Computed values

CaYCu2 [P4/mmm, tetragonal] was studied in r2SCAN meta-GGA, where its energy above the hull (EAH) equals 63 meV atom⁻¹, its atomisation energy per atom equals 3.62 eV atom⁻¹, its N(EF) equals 0.72 per eV per atom, its band-structure Sommerfeld coefficient γ_band equals 6.76 mJ/(mol K²) and its density equals 4.92 g cm⁻³. hexagonal TiB2 was studied in GGA-PBEsol, where its mean coefficient of linear thermal expansion at T = 300 K equals 4.673 ×10⁻⁶ K⁻¹, its Grüneisen constant γ at 300 K equals 1.285, its heat capacity Cp at 300 K equals 43.71 J/(mol K) and its S at 298.15 K equals 27.210 J/(mol K). When it is measured, the linear thermal expansion coefficient is 8.1 10⁻⁶/K (298 to 1573 K), the heat capacity is 10.58 cal/(mol K) (298 K) and the standard entropy is 28.5 J/(mol K) (hexagonal, 298 K). Within r2SCAN meta-GGA, Y6Si2Se3S [C2/m, monoclinic] is found to have an energy above the hull (EAH) of 18 meV atom⁻¹, an atomisation energy per atom of 5.48 eV atom⁻¹, a N(EF) of 0.29 per eV per atom, a band-structure Sommerfeld coefficient γ_band of 8.2 mJ/(mol K²) and a density of 4.93 g cm⁻³. CaLa2VO6 [P21/c] was studied in r²SCAN+U, where its CV at 50 K equals 35 J/(mol K), its CV at 100 K equals 89 J/(mol K), its CV at 200 K equals 167 J/(mol K), its CV at 298 K equals 203 J/(mol K), its CV at 600 K equals 236 J/(mol K) and its CV at 1000 K equals 244 J/(mol K). Sc3N2S [P-3m1] was studied in r2SCAN meta-GGA, where its energy above the hull (EAH) equals 29 meV atom⁻¹, its atomisation energy per atom equals 6.23 eV atom⁻¹, its N(EF) equals 0.20 per eV per atom, its band-structure Sommerfeld coefficient γ_band equals 2.82 mJ/(mol K²) and its density equals 4.06 g cm⁻³. Within r2SCAN meta-GGA, TaMo6 [R-3, rhombohedral] is found to have an energy above the hull (EAH) of 22 meV atom⁻¹, an atomisation energy per atom of 6.02 eV atom⁻¹, a N(EF) of 0.49 per eV per atom, a band-structure Sommerfeld coefficient γ_band of 8.12 mJ/(mol K²), a density of 11.27 g cm⁻³ and a heat of formation with spin-orbit effects included of -0.062 eV atom⁻¹. La2MnNi3Ge4 [P-4m2] was studied in r2SCAN meta-GGA, where its energy above the hull (EAH) equals 21 meV atom⁻¹, its atomisation energy per atom equals 4.74 eV atom⁻¹, its N(EF) equals 0.51 per eV per atom, its band-structure Sommerfeld coefficient γ_band equals 11.9 mJ/(mol K²) and its density equals 7.50 g cm⁻³. MgAg6Ga [P-1, triclinic] was studied in r2SCAN meta-GGA, where its energy above the hull (EAH) equals 75 meV atom⁻¹, its atomisation energy per atom equals 2.72 eV atom⁻¹, its N(EF) equals 0.33 per eV per atom, its band-structure Sommerfeld coefficient γ_band equals 6.16 mJ/(mol K²) and its density equals 8.54 g cm⁻³. Cs2MgH4 [Pnma, orthorhombic] was studied in r2SCAN meta-GGA, where its S_vib at 50 K equals 43.4 J/(mol K), its S_vib at 100 K equals 86.1 J/(mol K), its S_vib at 200 K equals 145.6 J/(mol K), its S_vib at 298 K equals 189.0 J/(mol K), its S_vib at 600 K equals 283.5 J/(mol K) and its S_vib at 1000 K equals 364.0 J/(mol K). NiPd2 [C2/m, monoclinic] (under 16 GPa pressure) was studied in PBEsol+DMFT, where its linear specific heat coefficient γ equals 35.40 mJ/(mol K²). sulvanite-type Cu3VTe4 was studied in r²SCAN+rVV10, harmonic, at constant volume, where its constant-volume heat capacity at 298 K (r2SCAN, harmonic approximation) equals 189.6 J/(mol K). The (001) surface of Sc4FeTe [C2/c, monoclinic] (d_slab = 7.6 Å) was studied in PBEsol+DMFT, where its linear specific heat coefficient γ equals 12.786 mJ/(mol K²). Within r²SCAN+rVV10, Sc2Se3 [R-3m, rhombohedral] is found to have a S_vib at 50 K of 17.0 J/(mol K), a S_vib at 100 K of 57.0 J/(mol K), a S_vib at 200 K of 123.5 J/(mol K), a S_vib at 298 K of 169.0 J/(mol K), a S_vib at 600 K of 253.5 J/(mol K) and a S_vib at 1000 K of 316.5 J/(mol K). Within r2SCAN meta-GGA, Ti3CrMn4 [P4/mmm, tetragonal] is found to have an energy above the hull (EAH) of 15 meV atom⁻¹, an atomisation energy per atom of 3.91 eV atom⁻¹, a N(EF) of 0.76 per eV per atom, a band-structure Sommerfeld coefficient γ_band of 14.32 mJ/(mol K²) and a density of 6.25 g cm⁻³. Within r²SCAN+rVV10, CrGeS3 [P21/m, monoclinic] is found to have a CV at 50 K of 20.5 J/(mol K), a CV at 100 K of 57.5 J/(mol K), a CV at 200 K of 98.0 J/(mol K), a CV at 298 K of 111.5 J/(mol K), a CV at 600 K of 121.0 J/(mol K) and a CV at 1000 K of 123.5 J/(mol K). AgMnSe2 [P-3m1, trigonal] was studied in r2SCAN meta-GGA, where its energy above the hull (EAH) equals 26 meV atom⁻¹, its atomisation energy per atom equals 3.30 eV atom⁻¹, its N(EF) equals 0.34 per eV per atom, its band-structure Sommerfeld coefficient γ_band equals 3.24 mJ/(mol K²) and its density equals 6.56 g cm⁻³. PtNiGe2Si2 [R-3m, rhombohedral] was studied in PBEsol+DMFT, where its linear specific heat coefficient γ equals 4.812 mJ/(mol K²). Within r²SCAN+rVV10, Ge18Te72Se10 glass (remark: a learned potential made the glass) is found to have a phonon entropy at 300 K of 5.82 k_B per atom and a ZPVE of 19.7 meV atom⁻¹. Y4In2O [I4/mmm, tetragonal] was studied in r2SCAN meta-GGA, where its energy above the hull (EAH) equals 49 meV atom⁻¹, its atomisation energy per atom equals 4.74 eV atom⁻¹, its N(EF) equals 0.17 per eV per atom, its band-structure Sommerfeld coefficient γ_band equals 2.80 mJ/(mol K²) and its density equals 5.66 g cm⁻³. Y3InN [Pm-3m] was studied in PET-OMAD-S (machine-learned potential), where its mean coefficient of linear thermal expansion at T = 300 K equals 9.760 ×10⁻⁶ K⁻¹, its Grüneisen constant γ at 300 K equals 1.450, its heat capacity Cp at 300 K equals 116.10 J/(mol K) and its S at 298.15 K equals 163.50 J/(mol K). Within r2SCAN meta-GGA, YMo2B6 [Immm, orthorhombic] is found to have an energy above the hull (EAH) of 82 meV atom⁻¹, an atomisation energy per atom of 6.36 eV atom⁻¹, a N(EF) of 0.24 per eV per atom, a band-structure Sommerfeld coefficient γ_band of 5.04 mJ/(mol K²) and a density of 6.17 g cm⁻³. Within r2SCAN meta-GGA, Cu3MnSe4 [P-43m, cubic] is found to have a S_vib at 50 K of 42.4 J/(mol K), a S_vib at 100 K of 112.8 J/(mol K), a S_vib at 200 K of 223.2 J/(mol K), a S_vib at 298 K of 296.8 J/(mol K), a S_vib at 600 K of 432.0 J/(mol K) and a S_vib at 1000 K of 533.6 J/(mol K). YPt [Cmcm] was studied in r2SCAN meta-GGA, where its energy above the hull (EAH) equals 10 meV atom⁻¹, its atomisation energy per atom equals 6.24 eV atom⁻¹, its N(EF) equals 0.68 per eV per atom, its band-structure Sommerfeld coefficient γ_band equals 3.20 mJ/(mol K²), its density equals 10.65 g cm⁻³ and its heat of formation with spin-orbit effects included equals -1.308 eV atom⁻¹. Experiment gives YPt (Pnma) a formation enthalpy of -208 kJ/mol (powder, direct synthesis calorimetry at 1473 K). Cu3Cr4S8 [R3m, rhombohedral] was studied in r2SCAN meta-GGA, where its energy above the hull (EAH) equals 34 meV atom⁻¹, its atomisation energy per atom equals 4.08 eV atom⁻¹, its N(EF) equals 0.35 per eV per atom, its band-structure Sommerfeld coefficient γ_band equals 12.3 mJ/(mol K²) and its density equals 4.26 g cm⁻³. Bi3Pt3O11 [Pn-3, cubic] was studied in r2SCAN meta-GGA, where its energy above the hull (EAH) equals 0.0 meV atom⁻¹, its atomisation energy per atom equals 4.24 eV atom⁻¹, its N(EF) equals 0.35 per eV per atom, its band-structure Sommerfeld coefficient γ_band equals 13.9 mJ/(mol K²), its density equals 11.07 g cm⁻³ and its heat of formation with spin-orbit effects included equals -0.924 eV atom⁻¹. Hf4Fe2Sn5 [P2/m, monoclinic] was studied in r2SCAN meta-GGA, where its energy above the hull (EAH) equals 103 meV atom⁻¹, its atomisation energy per atom equals 4.83 eV atom⁻¹, its N(EF) equals 0.40 per eV per atom, its band-structure Sommerfeld coefficient γ_band equals 10.4 mJ/(mol K²), its density equals 10.55 g cm⁻³ and its heat of formation with spin-orbit effects included equals -0.185 eV atom⁻¹. ScRh2 [Fd-3m, cubic] was studied in r2SCAN meta-GGA, where its energy above the hull (EAH) equals 55 meV atom⁻¹, its atomisation energy per atom equals 5.70 eV atom⁻¹, its N(EF) equals 0.57 per eV per atom, its band-structure Sommerfeld coefficient γ_band equals 4.02 mJ/(mol K²) and its density equals 8.58 g cm⁻³. Within r2SCAN meta-GGA, Hf3CuAu2Al3 [P-62m, hexagonal] is found to have an energy above the hull (EAH) of 12 meV atom⁻¹, an atomisation energy per atom of 5.06 eV atom⁻¹, a N(EF) of 0.33 per eV per atom, a band-structure Sommerfeld coefficient γ_band of 7.02 mJ/(mol K²), a density of 11.32 g cm⁻³ and a heat of formation with spin-orbit effects included of -0.587 eV atom⁻¹. Within r2SCAN meta-GGA, La2Pt2Zn3 [C2/m, monoclinic] is found to have an energy above the hull (EAH) of 45 meV atom⁻¹, an atomisation energy per atom of 4.20 eV atom⁻¹, a N(EF) of 0.45 per eV per atom, a band-structure Sommerfeld coefficient γ_band of 7.35 mJ/(mol K²), a density of 9.86 g cm⁻³ and a heat of formation with spin-orbit effects included of -0.804 eV atom⁻¹. Mn3AsO8 [P63mc, hexagonal] was studied in r²SCAN+U, where its energy above the hull (EAH) equals 98 meV atom⁻¹, its N(EF) equals 0.22 per eV per atom, its band-structure Sommerfeld coefficient γ_band equals 6.2 mJ/(mol K²) and its density equals 4.92 g cm⁻³. Within r2SCAN meta-GGA, Ti6VSb [Amm2, orthorhombic] is found to have an energy above the hull (EAH) of 53 meV atom⁻¹, an atomisation energy per atom of 4.59 eV atom⁻¹, a N(EF) of 0.83 per eV per atom, a band-structure Sommerfeld coefficient γ_band of 15.68 mJ/(mol K²), a density of 5.45 g cm⁻³ and a heat of formation with spin-orbit effects included of -0.171 eV atom⁻¹. Within r2SCAN meta-GGA, CoRhTe6 [R-3, rhombohedral] is found to have an energy above the hull (EAH) of 85 meV atom⁻¹, an atomisation energy per atom of 3.13 eV atom⁻¹, a N(EF) of 0.38 per eV per atom, a band-structure Sommerfeld coefficient γ_band of 7.04 mJ/(mol K²), a density of 7.96 g cm⁻³ and a heat of formation with spin-orbit effects included of -0.157 eV atom⁻¹.